DFT results

With DFT (r2SCAN), we obtain for Y5ZnIn4 (space group #123) a V/N of 25.7 A^3/atom.

With DFT (r2SCAN), we obtain for Ti4NiRu (space group #123) a V/N of 14.8 A^3/atom.

Calculations on Mn5CoPt2 (space group #139) with SevenNet-l3i5 (machine-learned potential) yield a V/N of 12.5 A^3/atom.

With r2SCAN0, we obtain for ordered In0.875Al0.125Sb (space group #38) a V/N of 33.6 A^3/atom.

Calculations on Na2SbF6 (space group #136) with DFT (r2SCAN) yield a V/N of 14.8 A^3/atom.

With PET-OMAD-S (machine-learned potential), we obtain for ordered Mg0.25Cd0.75PtIn (space group #215) a V/N of 21.3 A^3/atom.

With DFT (r2SCAN), we obtain for SnPbSi2O8 (space group Cmmm) a V/N of 10.3 A^3/atom.

Calculations on PdNi3 (space group C2/m) (spins ferromagnetic) with DFT (PBEsol) yield a V/N of 11.6 A^3/atom.

With r2SCAN+D4, we obtain for TeCl4 (space group #15) a V/N of 30.1 A^3/atom. When it is measured, the volume is 29.59 Å³/atom (173 K, diffraction).

With DFT (r2SCAN), we obtain for ordered SrMg0.5Zn0.5 (space group #123) a V/N of 32.9 A^3/atom.

With DFT-LDA, we obtain for Ruddlesden–Popper Sr3Ti2O7 (space group #139) (+1.6% (001) biaxial strain) a V/N of 12.7 A^3/atom. In experiments on unstrained Sr3Ti2O7 (I4/mmm), the volume is 12.92 Å³/atom (diffraction).

With r2SCAN+rVV10, we obtain for NaTl(SO4)2 (space group #12) a V/N of 13.1 A^3/atom.

With PET-OMat-S (machine-learned potential), we obtain for CoCuGa2 (space group I-4m2) a V/N of 12.9 A^3/atom.

Calculations on La3CSe2 (space group #70) with r2SCAN+rVV10 yield a V/N of 25.7 A^3/atom.

With DFT (PBEsol), we obtain for ordered Cd0.5Hg0.25Mg0.25Se (space group #25) a V/N of 27.8 A^3/atom.

Calculations on B20 PdAl with DFT (r2SCAN) yield a V/N of 14.4 A^3/atom.

With r2SCAN+U+rVV10, we obtain for KCaCu2Cl6 (space group #2) a V/N of 27.3 A^3/atom.

Calculations on InN (space group #216) (ε_[110] = -1%, uniaxial) with DFT (r2SCAN) yield a V/N of 15.6 A^3/atom. As measured, unstrained InN (P63mc) has a volume of 15.39 Å³/atom (diffraction).

With r2SCAN+rVV10, we obtain for 1T-HfTe2 a V/N of 30.9 A^3/atom.

Calculations on WSn2 (space group #140) with HSEsol+SOC yield a V/N of 20.1 A^3/atom.

With r2SCAN+rVV10, we obtain for C22H24N2O8 (space group #2) a V/N of 8.9 A^3/atom.

With r2SCAN+U, we obtain for Bi2ZnCrO6 (space group P1) a V/N of 12.7 A^3/atom.

Calculations on Zr2Zn2Al (space group #65) with DFT (r2SCAN) yield a V/N of 17.8 A^3/atom.

Calculations on BeSiSb2 (space group Aem2) with SevenNet-l3i5 (machine-learned potential) yield a V/N of 24.7 A^3/atom.